DFT results

| Compound | Space group | Case | Theory | Remark | Result | experiment |
|---|---|---|---|---|---|---|
| PbFCl-type BaFCl | - | sheared by +3.6% between the [001] and [110] axes | HSE12s | - | lowest zone-center optical phonon frequency (negative if imaginary) 81.60 cm-1 | - |
| YWO<sub>4</sub> | #65 | under biaxial strain of -3% in the (001) plane, other dimensions fixed | PBEsol | - | lowest zone-center optical phonon frequency (negative if imaginary) -79.60 cm-1 | - |
| Ba<sub>2</sub>Au<sub>4</sub>ZnGaIn<sub>2</sub> | #21 | under biaxial strain of +2% in the (001) plane, other dimensions fixed | MACE-MPA-0 (machine-learned potential) | - | lowest zone-center optical phonon frequency (negative if imaginary) 23.77 cm-1 | - |
| PbO2 | I4/m | - | HSE06 | - | lowest zone-center optical phonon frequency (negative if imaginary) 50.34 cm-1 | - |
| H | #194 | 4 GPa | LDA | - | lowest zone-center optical phonon frequency (negative if imaginary) -253.2 cm-1 | - |
| CdPbGeO4 | Pmc21 | - | r2SCAN | - | lowest zone-center optical phonon frequency (negative if imaginary) 62.84 cm-1 | - |
| epsilon-FeSi | - | - | PBEsol | - | lowest zone-center optical phonon frequency (negative if imaginary) 212.6 cm-1 | - |
| CrTiSi3C5 | P3m1 | +0.5% biaxial strain in the (0001) plane | PBEsol | - | lowest zone-center optical phonon frequency (negative if imaginary) 83.78 cm-1 | - |
| CsErTe<sub>2</sub> | #166 | - | MACE-MPA-0 (machine-learned potential) | not the ground state | lowest zone-center optical phonon frequency (negative if imaginary) 45.54 cm-1 | - |
| monoclinic wolframite ScNbO<sub>4</sub> | - | +1% uniaxial strain parallel to [001] | PBEsol | - | lowest zone-center optical phonon frequency (negative if imaginary) 134.9 cm-1; mean electronic dielectric constant ε<sub>∞</sub> 5.481; long-wavelength index of refraction (isotropic average) 2.341 | - |
| Ta<sub>3</sub>Ni | #123 | - | EAM (force field) | - | lowest zone-center optical phonon frequency (negative if imaginary) 98.90 cm-1 | - |
| Na<sub>2</sub>YAsO<sub>4</sub> | #10 | - | r2SCAN | - | lowest zone-center optical phonon frequency (negative if imaginary) -312.7 cm-1; mean electronic dielectric constant ε<sub>∞</sub> 4.512; long-wavelength index of refraction (isotropic average) 2.124 | - |
| Mg<sub>2</sub>GeO<sub>4</sub> | #74 | 16 GPa | PBEsol | - | lowest zone-center optical phonon frequency (negative if imaginary) 157.3 cm-1; mean electronic dielectric constant ε<sub>∞</sub> 3.373; long-wavelength index of refraction (isotropic average) 1.837 | Mg2GeO4 (Fd-3m) at ambient pressure: refractive index 1.769 (powder, at 589 nm, grain immersion in white light) |
| Ti<sub>2</sub>PtNiGe<sub>2</sub> | #160 | [0001] axis strained by +2%, remaining dimensions unchanged | r2SCAN | - | lowest zone-center optical phonon frequency (negative if imaginary) 110.4 cm-1 | - |
| Y2Sc2AlN5 | R3m | +2% uniaxial strain along [1-100] | HSE06 | - | lowest zone-center optical phonon frequency (negative if imaginary) 102.2 cm-1 | - |
| Ge<sub>3</sub>Ga<sub>3</sub>Sb<sub>3</sub>SeS<sub>2</sub> | #157 | [11-20] axis strained by +2%, remaining dimensions unchanged | r²SCAN+D3(BJ) | - | lowest zone-center optical phonon frequency (negative if imaginary) 56.04 cm-1 | - |
| LaAu2ZnAl2 | P-3m1 | - | SevenNet-0 (machine-learned potential) | - | lowest zone-center optical phonon frequency (negative if imaginary) 38.09 cm-1 | - |
| KNaBa2Br6 | R3 | +0.75% biaxial strain in the (0001) plane | r2SCAN | - | lowest zone-center optical phonon frequency (negative if imaginary) 41.79 cm-1; mean electronic dielectric constant ε<sub>∞</sub> 2.661; long-wavelength index of refraction (isotropic average) 1.631; double refraction (n<sub>e</sub> − n<sub>o</sub>) -0.012 | - |
| Na<sub>2</sub>MgH<sub>4</sub> | #139 | - | PBEsol | - | lowest zone-center optical phonon frequency (negative if imaginary) 101.3 cm-1 | - |
| Ta<sub>5</sub>Mo<sub>2</sub> | #139 | - | PBEsol | - | lowest zone-center optical phonon frequency (negative if imaginary) 50.29 cm-1 | - |
| TiWVC<sub>3</sub> | #156 | (10-10) biaxial strain, ε = +1% | HSE06 | - | lowest zone-center optical phonon frequency (negative if imaginary) 98.00 cm-1 | - |
| Sn<sub>2</sub>SiGe<sub>3</sub> | #8 | - | PBEsol | - | lowest zone-center optical phonon frequency (negative if imaginary) 58.37 cm-1 | - |
| PbF<sub>4</sub> | #139 | - | rev-vdW-DF2 | - | lowest zone-center optical phonon frequency (negative if imaginary) 108.2 cm-1 | - |
| CaLuS<sub>2</sub> | #123 | - | PET-MAD-S 1.6 (machine-learned potential) | - | lowest zone-center optical phonon frequency (negative if imaginary) 104.7 cm-1 | - |